Simulation summary

Q: What does DFT (r2SCAN) give for Al2Ta3 (P4132, cubic)?
A: The average Bader volume per Ta atom is 19.1 Å^3 and the average Bader volume per Al atom is 13.2 Å^3.

Task: estimate the r2SCAN with HSE06 band edges result for the Co_{Si} defect in zinc-blende Ge0.5Si0.5.
Answer: ε(-/0) − E_v 0.49 eV and E_c − ε(-/0) 0.61 eV

Task: estimate the r2SCAN+rVV10 with HSE06 band edges result for the v_{Se} defect in ThBa3Se5S2 (Imm2, orthorhombic) (Wyckoff position 4d (0, 0.4, 0.62), growth conditions most favorable for the defect) (remark: further charges may be stable).
Answer: formation energy ΔE_f with the Fermi level at the center of the bandgap 0.64 eV

Q: What does DFT (r2SCAN) give for Ir3Zn (Imm2)?
A: The first-neighbor distance r(Ir–Zn) is 2.63 Å and the distance between nearest iridium atoms is 2.66 Å.

Task: estimate the DFT (r2SCAN) result for ordered Sr0.5Ca0.5F2 (R-3m, rhombohedral).
Answer: mean net atomic charge of Sr from Bader analysis 1.71 e, mean net atomic charge of Ca from Bader analysis 1.70 e and mean net atomic charge of F from Bader analysis -0.85 e

Q: What does r2SCAN+D3(BJ) give for a freestanding sheet of GeSSe (P21/c, monoclinic) (1-layer-thick film)?
A: The energy of cleavage is 0.25 J m-2.

Task: estimate the r2SCAN+D3(BJ) result for sulfur dioxide (SO2) (Aea2, orthorhombic) (external pressure of 2 GPa).
Answer: volume per atom 15.0 A^3/atom
In experiments on SO2 (Aea2) at ambient pressure, the volume is 18.45 Å³/atom (143 K, diffraction).

Q: What does DFT (r2SCAN) give for strontium aluminate (SrAl2O4) (P63, hexagonal)?
A: The specific heat (300 K) is 0.597 kJ/(kg K).

Q: What does hybrid DFT (HSE06) give for W vacancy in Cu6SnWS8 (F-43m)?
A: The ε(-/0) − E_v is 0.31 eV, the E_c − ε(-/0) is 1.29 eV, the ε(2-/-) − E_v is 1.40 eV and the E_c − ε(2-/-) is 0.20 eV.

Task: estimate the r2SCAN+U, at the ground state's structure result for AlLaBr6 (P4122, tetragonal).
Answer: predicted Ce³⁺ 5d level position below the host CBM 0.83 eV

Q: What does MACE-MPA-0 (machine-learned potential) give for Ru3Pt2Ni (P4/mmm) (-0.75% biaxial strain in the (100) plane) (remark: without LO-TO splitting)?
A: The top zone-centre optical mode is 215 cm-1.

Task: estimate the GFN1-xTB (tight binding) result for Ga6P3As2Sb (P-4m2, tetragonal).
Answer: lowest zone-centre optic mode frequency (negative when imaginary) 35.26 cm-1

Q: What does OFR2 give for Nb6PdPt (Pm-3)?
A: The N(E) within ~0.4 eV of E_F is 1.091 states/eV per atom and the energy of mixing ΔE_mix (reference states: Nb3Pt and Nb3Pd, both in space group Pm-3n) is -2.335 meV per atom.

Q: What does r2SCAN+rVV10 give for Cu3Dy2CsS5 (Cmcm, orthorhombic) (remark: 4f moments left out)?
A: The magnetic moment per atom is 0.00 μB per atom.

Task: estimate the PET-MAD-S 1.6 (machine-learned potential) result for the neutral C_{i} defect in Zn2IrY3Mg3 (P31m, trigonal) (27-atom supercell, referenced to the pure elements).
Answer: energy of formation 0.55 eV

Task: estimate the DFT (LDA) result for a sheet of NiO2 (R-3m) (2 layers).
Answer: energy of cleavage 0.29 J m-2